We ran OFR2 on a neutral In vacancy (site 3 of 4) in In8P7As (Pmmm) (32-atom cell) and found that its density of states N(E) averaged over approximately E_F ± 0.4 eV is 0.522 states/eV per atom.

When Mn3O5F (P-1) is calculated with r2SCAN+U, the Bader partial charge averaged over Mn sites is 2.01 e, the Bader partial charge averaged over O sites is -1.06 e and the Bader partial charge averaged over F sites is -0.74 e.

When La5AlTe4 (I4/m) is calculated with r2SCAN+rVV10, the intensity reflection coefficient at 450 nm is 20 %, the intensity reflection coefficient at 550 nm is 31 %, the intensity reflection coefficient at 633 nm is 34 % and the intensity reflection coefficient at 650 nm is 35 %.

When Mo on the Mg site (Mo(Mg)) in double perovskite MoMgSr2O6 (I4/m) is calculated with DFT-HSE06 (remark: further charges may be stable), the (4+/3+) thermodynamic transition level above the valence band edge is 3.07 eV, the (4+/3+) thermodynamic transition level below the conduction band edge is 0.47 eV, the (3+/+) thermodynamic transition level above the valence band edge is 3.25 eV and the (3+/+) thermodynamic transition level below the conduction band edge is 0.29 eV.

We ran DFT-PBEsol on Magnéli phase V5O9 (P-1) and found that its ΔH_f is -2.42 eV atom⁻¹. When V5O9 (P-1) is measured, the formation enthalpy is -3393 kJ/mol, or -2.512 eV/atom (powder, 298.15 K, combustion calorimetry).

We ran DFT-r2SCAN on Cd5Hg3S8 (P3m1) (-3% biaxial strain in the (0001) plane) (remark: without LO-TO splitting) and found that its top zone-centre optical mode is 308 cm^-1.

We ran DFT-r2SCAN on orthorhombic SnCd2SiN4 (Pmn2_1) and found that its maximum directional lattice thermal conductivity at room temperature from the Boltzmann transport equation with r2SCAN is 23.60 W m-1 K-1.

We ran DFT-r2SCAN on rhombohedral Be17Nb2 (R-3m) and found that its volume is 8.8 Å3/atom.

We ran r2SCAN+U on rhombohedral CrKO2 (R-3m) (at 600 K) and found that its frequency below which phonons contribute 50% of κ_L is 147 cm^-1 and its frequency below which phonons contribute 90% of κ_L is 298 cm^-1.

When PbSc2HfO6 (R3) is calculated with vdW-DF3-opt2, the electron effective mass is 1.07 mₑ.

We ran DFT-r2SCAN on B2 CoHf (Pm-3m) and found that its pressure dependence ∂ν_i/∂P of the highest-frequency vibration is 2.4 cm-1/GPa, its −d ln ω_max/d ln V is 2.00, its smallest Gruneisen parameter of phonon modes at 50 cm-1 and above is 2.0 and its bulk modulus (K) is 151 GPa.

When the (100) surface of Bi4Sb3Te (Pm) (ending in SbTe0.5 (out of SbTe) over Bi and, on the other side, ending in 0.5 Te (out of SbTe) over 2 Bi) is calculated with r2SCAN+rVV10, the average surface energy is 0.42 J/m^2 and the mean surface stress (f_xx + f_yy)/2 (tension positive) is 1.0 N/m.